Task: estimate the HSE06 result for Cd(OH)Cl in P6₃mc, #186.
Answer: high-frequency dielectric constant ε∞ 3.27, refractive index 1.81, optical anisotropy Δn 0.054, sub-bandgap reflectance 0.083 and optical polarizability 6.06 Å³ per formula unit

Task: estimate the r²SCAN and r²SCAN+rVV10 result for GaSeS in P1, #1.
Answer: high-frequency dielectric constant ε∞ 6.93, ionic permittivity 3.50, refractive index 2.63, optical anisotropy Δn 0.620, sub-bandgap reflectance 0.202 and optical polarizability 11.1 Å³ per formula unit

Q: What does HSE06 give for TlHPO₃ in P2₁/c, #14?
A: The high-frequency dielectric constant ε∞ is 3.07, the refractive index is 1.75, the optical anisotropy Δn is 0.018, the sub-bandgap reflectance is 0.075 and the optical polarizability is 8.95 Å³ per formula unit.

Task: estimate the revPBE+D3 result for sillenite-type Bi₁₂GeO₂₀.
Answer: high-frequency dielectric constant ε∞ 6.38

Experimentally, MgH2 (P42/mnm) has a refractive index of 1.96 (alpha, rutile type, at 589.3 nm, along c, optical measurement).
Task: estimate the HSE06 result for rutile-type MgH₂.
Answer: high-frequency dielectric constant ε∞ 3.67, refractive index 1.92, optical anisotropy Δn 0.011, sub-bandgap reflectance 0.099 and optical polarizability 3.39 Å³ per formula unit

In the lab, PbI2 (2H, P-3m1) shows an electronic permittivity of 5.9 (along c). In the lab, PbI2 (P-3m1) shows a refractive index of 2.7.
Task: estimate the r²SCAN and r²SCAN+rVV10 result for 4H-PbI₂ in P6₃mc, #186.
Answer: high-frequency dielectric constant ε∞ 5.60, ionic permittivity 10.6, refractive index 2.37, optical anisotropy Δn 0.310, sub-bandgap reflectance 0.165 and optical polarizability 18.4 Å³ per formula unit

Task: estimate the HSE06 result for Mg5ZnO6 in C2/m.
Answer: high-frequency dielectric constant ε∞ 3.18, refractive index 1.78, optical anisotropy Δn 0.001, sub-bandgap reflectance 0.079 and optical polarizability 11.3 Å³ per formula unit

Experiment gives LiClO4·3H2O (P63mc) a refractive index of 1.482 (powder, at 589 nm, in the basal plane, grain immersion in white light).
Q: What does r²SCAN and r²SCAN+rVV10 give for LiClO₄·3H₂O in P6₃mc, #186?
A: The high-frequency dielectric constant ε∞ is 2.27, the ionic permittivity is 3.41, the refractive index is 1.51, the optical anisotropy Δn is 0.048, the sub-bandgap reflectance is 0.041 and the optical polarizability is 9.23 Å³ per formula unit.

In the lab, BiB3O6 (C2) shows an electronic permittivity of 2.9 (monoclinic, single crystal, along b, 300 K, polarized IR reflectivity).
Task: estimate the r²SCAN with independent particles and HSE06's gap result for alpha-BiB₃O₆ (at the r2SCAN geometry).
Answer: high-frequency dielectric constant ε∞ 3.25

Task: estimate the HSE06 result for SrYCuS₃ in Cmcm, #63.
Answer: high-frequency dielectric constant ε∞ 5.59, refractive index 2.37, optical anisotropy Δn 0.150, sub-bandgap reflectance 0.165 and optical polarizability 18.9 Å³ per formula unit

Task: estimate the HSE06 result for VC₁₀N₂H₈F₃ in I222, #23.
Answer: high-frequency dielectric constant ε∞ 2.96, refractive index 1.72, optical anisotropy Δn 0.446, sub-bandgap reflectance 0.070 and optical polarizability 21.9 Å³ per formula unit

Task: estimate the HSE06 result for CaFeTaO5 in C2/c.
Answer: high-frequency dielectric constant ε∞ 4.12, refractive index 2.03, optical anisotropy Δn 0.073, sub-bandgap reflectance 0.116 and optical polarizability 12.9 Å³ per formula unit

Task: estimate the HSE06 result for V₂Fe₃Ge₂ in R3m, #160.
Answer: high-frequency dielectric constant ε∞ 27.1, refractive index 5.21, optical anisotropy Δn 0.174, sub-bandgap reflectance 0.459 and optical polarizability 18.5 Å³ per formula unit

Task: estimate the r²SCAN and r²SCAN+rVV10 result for MgCd₂ZnSe₄ in I4̄, #82.
Answer: high-frequency dielectric constant ε∞ 5.78, ionic permittivity 3.04, refractive index 2.40, optical anisotropy Δn 0.016, sub-bandgap reflectance 0.170 and optical polarizability 30.7 Å³ per formula unit

Q: What does B3LYP give for α-Bi₂O₂(SeO₃)?
A: The high-frequency dielectric constant ε∞ is 4.16.

Q: What does r2SCAN give for Na₆Be₃(BO₃)₄ in R3c, #161?
A: The high-frequency dielectric constant ε∞ is 2.28, the lowest zone-center optical phonon frequency is 67 cm⁻¹, the maximum zone-center phonon frequency with LO-TO splitting is 1396 cm⁻¹ and the average polar-mode frequency ⟨ω⟩ is 206 cm⁻¹.

Task: estimate the r²SCAN and r²SCAN+rVV10 result for BaSnSiSe₄ in P2₁/m, #11 (remark: has imaginary modes).
Answer: high-frequency dielectric constant ε∞ 6.84, refractive index 2.61, optical anisotropy Δn 0.133, sub-bandgap reflectance 0.200, optical polarizability 31.6 Å³ per formula unit and highest infrared-active longitudinal optical mode frequency 449 cm⁻¹

Q: What does r2SCAN give for MgZn4O5 in P3m1?
A: The high-frequency dielectric constant ε∞ is 3.95, the ionic permittivity is 4.32, the refractive index is 1.99, the optical anisotropy Δn is 0.012, the sub-bandgap reflectance is 0.109 and the optical polarizability is 14.0 Å³ per formula unit.

Task: estimate the HSE06 result for BaBiO2I in Cmcm.
Answer: high-frequency dielectric constant ε∞ 4.23, refractive index 2.06, optical anisotropy Δn 0.151, sub-bandgap reflectance 0.120 and optical polarizability 15.8 Å³ per formula unit

Q: What does HSE06 give for Co2TeO3 in C2/c?
A: The high-frequency dielectric constant ε∞ is 6.73, the refractive index is 2.59, the optical anisotropy Δn is 0.615, the sub-bandgap reflectance is 0.197 and the optical polarizability is 13.2 Å³ per formula unit.

Experimentally, AgInS2 (chalcopyrite, I-42d) has a refractive index of 2.5.
Q: What does r2SCAN give for orthorhombic AgInS₂?
A: The high-frequency dielectric constant ε∞ is 6.42, the ionic permittivity is 2.97, the refractive index is 2.53, the optical anisotropy Δn is 0.039, the sub-bandgap reflectance is 0.188 and the optical polarizability is 15.2 Å³ per formula unit.

Q: What does r2SCAN give for InGaS₃ in P6₁, #169?
A: The high-frequency dielectric constant ε∞ is 5.43, the ionic permittivity is 4.20, the refractive index is 2.33, the optical anisotropy Δn is 0.035, the sub-bandgap reflectance is 0.160 and the optical polarizability is 17.0 Å³ per formula unit.

Task: estimate the HSEsol result for scheelite-type NaIO₄.
Answer: high-frequency dielectric constant ε∞ 2.84

Q: What does r²SCAN+U+rVV10 and HSE06 give for TiBr₃ in P1̄, #2?
A: The high-frequency dielectric constant ε∞ is 4.06, the ionic permittivity is 2.70, the refractive index is 2.01, the optical anisotropy Δn is 0.239, the sub-bandgap reflectance is 0.113 and the optical polarizability is 13.8 Å³ per formula unit.

Q: What does r2SCAN give for HfSi₂O₆ in C2/c, #15?
A: The high-frequency dielectric constant ε∞ is 2.89, the lowest zone-center optical phonon frequency is 73 cm⁻¹ and the maximum zone-center phonon frequency with LO-TO splitting is 1218 cm⁻¹.

Q: What does HSE06 give for C₂H₅KN₃O₃PS₂ in P1̄, #2?
A: The high-frequency dielectric constant ε∞ is 2.82, the refractive index is 1.68, the optical anisotropy Δn is 0.119, the sub-bandgap reflectance is 0.064 and the optical polarizability is 19.7 Å³ per formula unit.

Measurements on KFe(SO4)2 (C2/m) find a refractive index of 1.684 (yavapaiite, at 589 nm, middle principal value).
Q: What does HSE06 give for yavapaiite (KFe(SO₄)₂)?
A: The high-frequency dielectric constant ε∞ is 2.72, the refractive index is 1.65, the optical anisotropy Δn is 0.108, the sub-bandgap reflectance is 0.060 and the optical polarizability is 14.4 Å³ per formula unit.

Task: estimate the r2SCAN result for GeNb(PO₄)₃ in R3c, #161 (remark: has imaginary modes).
Answer: high-frequency dielectric constant ε∞ 3.11, refractive index 1.76, optical anisotropy Δn 0.038, sub-bandgap reflectance 0.076, optical polarizability 22.2 Å³ per formula unit and highest infrared-active longitudinal optical mode frequency 1278 cm⁻¹

Task: estimate the HSE06 result for ZrTeO₅ in C2/c, #15.
Answer: high-frequency dielectric constant ε∞ 4.02, refractive index 2.01, optical anisotropy Δn 0.151, sub-bandgap reflectance 0.112 and optical polarizability 10.6 Å³ per formula unit

Q: What does r²SCAN+U and HSE06 give for MnTiO₄ in P2₁/c, #14?
A: The high-frequency dielectric constant ε∞ is 7.17, the ionic permittivity is 42.4, the refractive index is 2.68, the optical anisotropy Δn is 0.208, the sub-bandgap reflectance is 0.208 and the optical polarizability is 9.51 Å³ per formula unit.

Measurements on V3O5 (semiconducting low-temperature phase, P2/c) find an electronic permittivity of 3.3 (single crystal, 296 K, reflectance spectra).
Q: What does HSE06 give for V₃O₅ in P1̄, #2?
A: The high-frequency dielectric constant ε∞ is 6.13, the refractive index is 2.48, the optical anisotropy Δn is 0.199, the sub-bandgap reflectance is 0.180 and the optical polarizability is 12.4 Å³ per formula unit.

Q: What does HSE06 give for LiYSiO₄ in Pnma, #62?
A: The high-frequency dielectric constant ε∞ is 2.91, the refractive index is 1.70, the optical anisotropy Δn is 0.036, the sub-bandgap reflectance is 0.068 and the optical polarizability is 7.76 Å³ per formula unit.